DFT results

Within hybrid DFT (HSE06), Cr3Ge [Pm-3n] ((001) plane strained biaxially by -2%) is found to have a wavenumber of the lowest-lying optical phonon at the Brillouin zone centre (negative if imaginary) of 158.5 1/cm. Bi2OS2 [Cmc21] was studied in DFT (r2SCAN), where its E_above_hull equals 33 meV/atom, its energy of cohesion equals 3.37 eV per atom, its crystallographic density D_x equals 7.28 g cm⁻³ and its heat of formation with spin-orbit effects included equals -0.557 eV per atom. ThNiPH [P4/nmm] was studied in DFT (r2SCAN), where its reflectivity at 450 nm equals 43 %, its reflectivity at 550 nm equals 53 %, its reflectivity at 633 nm equals 60 % and its reflectivity at 650 nm equals 60 %. Within DFT (r2SCAN), ScV3B8 [P6/mmm] is found to have a Fermi-level density of states of 0.29 per eV per atom. tetragonal zircon BiVO4 [I4_1/amd] was studied in optB86b-vdW, where its atomic volume equals 14 A^3/atom. Experimentally, it has a volume of 14.63 Å³/atom (diffraction). Within DFT (PBEsol), Ta2NbSi [Ama2] is found to have an a of 5.100 angstrom, a cell length b of 7.146 angstrom, a cell parameter along the c axis of 7.146 angstrom, a crystallographic density D_x of 12.32 g cm⁻³ and a ⟨d_NN⟩ of 2.597 angstrom. Within DFT (r2SCAN), MgPd4O8 [R-3m] is found to have a crystallographic density D_x of 5.948 g cm⁻³, a ⟨d_NN⟩ of 2.037 angstrom, an a of 6.145 angstrom, a cell parameter along the c axis of 14.80 angstrom and an average of the 6 shortest interatomic distances from the Mg site of 2.119 angstrom. Within r2SCAN+U, CaY3Mn4O12 [Pm] (at 300 K) (remark: metallic, and in good metals electrons carry most of the heat; the lattice part leaves out scattering by electrons, so may be too high) is found to have a κ_ph ∥ a of 4.8 W/m·K, a κ_ph ∥ b of 5.3 W/m·K and a c-axis lattice thermal conductivity of 4.4 W/m·K.